GGA-PBEsol predicts that PtFeP2 (space group No. 11) has an atomic volume of 12.9 Å^3/atom. r²SCAN predicts that Y2CoAl3 (space group Cm) has an atomic volume of 19.8 Å^3/atom. BEEF-vdW predicts that WNi6Sn (space group No. 123) has an atomic volume of 12.7 Å^3/atom. r²SCAN gives K14Cd9Tl21 (space group No. 189) an atomic volume of 34.1 Å^3/atom. r²SCAN+rVV10 predicts that Na3IrCl7 (space group Cm) has an atomic volume of 27.0 Å^3/atom. r²SCAN predicts that YNi6Si4 (space group No. 187) has an atomic volume of 12.4 Å^3/atom. GGA-PBEsol predicts that V2MoPd (space group No. 123) has an atomic volume of 14.0 Å^3/atom. r²SCAN predicts that Pt5Cu (space group No. 123) has an atomic volume of 14.7 Å^3/atom. HSE06+D3 predicts that MgSn2As2S2 (space group R-3m) has an atomic volume of 24.2 Å^3/atom. r²SCAN+rVV10 gives Na2LaInCl6 (space group No. 146) an atomic volume of 28.5 Å^3/atom. LDA gives ordered Cs1.5Rb0.5S (space group No. 115) (0.5 GPa) an atomic volume of 38.5 Å^3/atom. r²SCAN+rVV10 gives CsTmCoS3 (space group No. 63) an atomic volume of 25.6 Å^3/atom. OFR2 predicts that Ta3Se (space group No. 223) has an atomic volume of 17.0 Å^3/atom. r²SCAN gives CsK2Au3Bi2 (space group No. 166) an atomic volume of 33.2 Å^3/atom. r²SCAN gives AcCuOTe (space group No. 129) (-1% (001) biaxial strain) an atomic volume of 21.7 Å^3/atom. r²SCAN predicts that A15 Mo3Ge has an atomic volume of 15.0 Å^3/atom. MACE-MPA-0+D3(BJ) (machine-learned potential) predicts that SrCa2O3 (space group No. 71) has an atomic volume of 15.8 Å^3/atom. r²SCAN+rVV10 gives SnIn2Se4 (space group No. 166) an atomic volume of 25.9 Å^3/atom. r²SCAN predicts that HfZrTiAlN (space group No. 38) ((1+1) SL) has an atomic volume of 16.0 Å^3/atom. r²SCAN predicts that ordered Hg0.75Cd0.25O (space group No. 121) has an atomic volume of 17.5 Å^3/atom. GGA-PBEsol predicts that LiRbK2OI2 (space group No. 107) has an atomic volume of 33.3 Å^3/atom. r²SCAN+rVV10 gives nickel tungstate (space group No. 13) (-2% (001) biaxial strain) (remark: not the ground state) an atomic volume of 10.2 Å^3/atom. Experimentally, unstrained NiWO4 (P2/c) has a volume of 10.65 Å³/atom (diffraction). r²SCAN+U gives MnRhO4 (space group No. 113) an atomic volume of 9.8 Å^3/atom. r²SCAN predicts that Sr2TiGeO6 (space group I41/amd) has an atomic volume of 11.5 Å^3/atom. HSE predicts that Na2CdGeS4 (space group No. 82) has an atomic volume of 25.2 Å^3/atom. r²SCAN+rVV10 gives HfNbSe2Te2 (space group P3m1) an atomic volume of 26.2 Å^3/atom. r²SCAN+U predicts that lithium iron silicate (space group No. 31) has an atomic volume of 10.3 Å^3/atom. In experiments on it, the volume is 10.44 Å³/atom (diffraction). optB88-vdW gives MgCd2InPd6Si2 (space group No. 160) an atomic volume of 16.8 Å^3/atom. MACE-MPA-0 (machine-learned potential) gives RbCdSbCl6 (space group No. 149) (-1.2% (0001) biaxial strain) an atomic volume of 34.8 Å^3/atom. r²SCAN gives Na2Mg3Te4 (space group Pm) an atomic volume of 31.3 Å^3/atom. PET-OMAD-S (machine-learned potential) gives Cd2Be4Se3Te3 (space group No. 156) (+1.6% (0001) biaxial strain) an atomic volume of 23.5 Å^3/atom. r²SCAN gives TiV2Sn (space group No. 131) an atomic volume of 16.8 Å^3/atom.